ringwoodite (magnesium orthosilicate), +3% biaxial strain in the (110) plane / r2SCAN+D4 (remark: without LO-TO splitting) / highest phonon wavenumber at q = 0 (without LO–TO splitting): 808 cm^-1; vs measured: unstrained Mg2SiO4 (Fd-3m): highest zone-centre phonon 834 cm⁻¹ (Raman)